Calculated properties

Calculations on C30H44P2PtS2 in P-1 with r2SCAN yield a r2SCAN band gap before spin-orbit correction of 2.94 eV.
With AMSET without the carriers' screening of phonons (r2SCAN's bands fitted to HSE06's, with spin-orbit coupling), we obtain for the yttrium copper telluride YCuTe2 in P3m1 (temperature: 600, bands: hse06, carriers: electrons, doping: 19) an AMSET thermopower at n = 10¹⁹ cm⁻³ and T = 600 K of -479 μV K⁻¹, a peak n-type thermoelectric power factor S²σ at 600 K from AMSET of 45.0 μW/(cm K²), a maximum n-type power factor along the best axis at 600 K (AMSET) of 66.9 μW/(cm K²), a thermoelectric power factor (PF) anisotropy ratio, best/worst axis, with electron doping optimised for the best axis (AMSET, T = 600 K) of 30.2 and a zT_max (n-type, 600 K, assumed κ_lat) of 1.19.
Calculations on BeZn3TeS3 in Amm2 with PBEsol (remark: without LO-TO splitting) yield a maximum zone-center phonon frequency (no LO-TO splitting) of 533 cm^-1.
With HSE06+D3, we obtain for (NH4)8Ti(TeBr6)3Br6 in Pm-3m a calculated band gap in the presence of spin-orbit coupling of 2.18 eV, a theoretical density of 3.57 g/cm^3 and an E_compound − E_competing phases of -3 meV per atom.
Calculations on Cu2InGaS4 in I-42m with DD-r2SCANH with spin-orbit coupling yield a calculated energy band gap of 1.42 eV.
Calculations on Na7Cd5 intermetallic in C2/m with r2SCAN+rVV10 yield a K0 of 20 GPa.
Calculations on ScTi2N3 in P-3m1 with PET-OMAD-S (machine-learned potential) (remark: without LO-TO splitting) yield a maximum zone-center phonon frequency (no LO-TO splitting) of 604 cm^-1.
Calculations on substitutional arsenic on the selenium site in zinc-blende CdSe with HSE06 yield a donor level (1+/0) above Ev of 0.03 eV, a donor level (1+/0) below Ec of 1.50 eV, an acceptor level (0/1-) above Ev of 0.74 eV and an acceptor level (0/1-) below Ec of 0.78 eV. Experiment gives CdSe (P63mc) a defect level above the valence band of 750 meV, or 0.75 eV (for As, acceptor).
With r2SCAN+U, we obtain for CoB2O4 in C2/c (absolute temperature 600 K) a third- to second-order force ratio F3/F2 in percent at classical thermal displacements of 16, a 4ph percentage of the scattering rate of heat-carrying modes of 12 and a coherence contribution to lattice thermal conductivity in percent of 11.
With MACE-MPA-0 (machine-learned potential), we obtain for Pb4Sn4SeTe7 in R3m a ΔHf of -0.38 eV per atom.
With an estimate of Ce³⁺'s light (PBEsol ΔSCF and a learned potential's force constants), we obtain for Ca2SiS4 in P2_1 an estimated ΔE_Stokes(Ce³⁺) of 0.44 eV and an estimated FWHM of each of the two Ce³⁺ emission bands at 300 K of 258 meV.
Calculations on CuCrTeO6 in P4_2nm with r2SCAN yield a Cu spin moment magnitude (with SOC) of 0.94 Bohr magnetons, a Cr spin moment magnitude (with SOC) of 2.14 Bohr magnetons and a total spin moment (SOC included) of 1.00 μB per formula unit.
Calculations on CrMnCuAu intermetallic in I-4m2 with r2SCAN with spin–orbit coupling yield a magnetocrystalline anisotropy energy per unit volume of 2.72 MJ/m³ and an E_MCA of 0.49 meV per magnetic atom.
With r2SCAN+DMFT at 600 K, we obtain for the barium technetium oxide Ba7Tc8O24 in Pm-3m (double counting: following, bands: r2scan, kelvin: 600) a percentage of magnetic-ion-derived states at the poorer edge of the DMFT gap Eg, reported as 0 if Eg is zero or set by a wide band of 0.00 %.
With r2SCAN with HSE06 band edges, we obtain for Pd vacancy in Ta2Pd3Se8 in Pbam (site 2a at 0 0 0) a double donor level (2+/1+) above Ev of 0.35 eV, a double donor level (2+/1+) below Ec of 0.88 eV, a donor level (1+/0) above Ev of 0.56 eV, a donor level (1+/0) below Ec of 0.68 eV, an acceptor level (0/1-) above Ev of 0.70 eV and an acceptor level (0/1-) below Ec of 0.54 eV.
Calculations on C18H24N6O6S2 in P-1 with r2SCAN+rVV10 yield a 2p orbital population per N atom (occupied states) of 4.2, a N 2p-band center vs. VBM (occupied states) of -5.47 eV, a 3p orbital population per S atom (occupied states) of 1.4 and a S 3p-band center vs. VBM (occupied states) of -6.76 eV.
With r2SCAN, we obtain for C on P's site next to Cd on In's site in zinc-blende InP in F-43m (remark: C_P–Cd_In can rearrange into a lower defect) a double acceptor level (1-/2-) above Ev of 0.33 eV.
With r2SCAN+rVV10, we obtain for the rubidium copper manganese sulfide Rb2CuMnS4 in Fddd a magnetic moment per atom of 0.25 μB per atom.
With r2SCAN+rVV10, we obtain for C10H8F2O2 in P1 an energy above the ground-state hull of 288 meV per atom, a cohesion energy of 5.05 eV per atom and a theoretical density of 1.66 g/cm^3.
Calculations on Y2MgCu in P4/mmm with r2SCAN yield a single-crystal elastic constant C11 of 93.7 GPa, a single-crystal elastic constant C12 of 36.1 GPa, a single-crystal elastic constant C13 of 41.0 GPa, a single-crystal elastic constant C33 of 63.6 GPa, a single-crystal elastic constant C44 of 40.4 GPa and a single-crystal elastic constant C66 of 27.0 GPa.
Calculations on Na2Li2ZrS3O in Cm with MACE-MPA-0+D3(BJ) (machine-learned potential) yield a polycrystalline shear modulus in the Voigt-Reuss-Hill approximation of 26.19 GPa, a Young's modulus (Voigt–Reuss–Hill average) of 65.83 GPa, a highest Γ-point phonon frequency of the simulation cell of 453.4 cm^-1, a VRH Poisson's ratio of 0.257, an isotropic aggregate VP of 5.304 km s⁻¹ and a shear sound speed (polycrystalline) of 3.035 km s⁻¹.
With r2SCAN, we obtain for the cerium nickel boride CeNi5B2 in Immm a K0 of 195 GPa.
Calculations on holes in Cu2Ga2TeS3 in C2 with HSE06 with spin–orbit coupling yield a S (300 K, doping 1e+18 cm⁻³) of 492 μV K⁻¹, a S (300 K, doping 1e+19 cm⁻³) of 303 μV K⁻¹, a S (300 K, doping 1e+20 cm⁻³) of 152 μV K⁻¹ and a S (300 K, doping 1e+21 cm⁻³) of 74 μV K⁻¹.
With r2SCAN, we obtain for a randomly substituted solid solution of Zr0.25Hf0.75 in P6_3/mmc an atomic volume of 22.6 Å3/atom.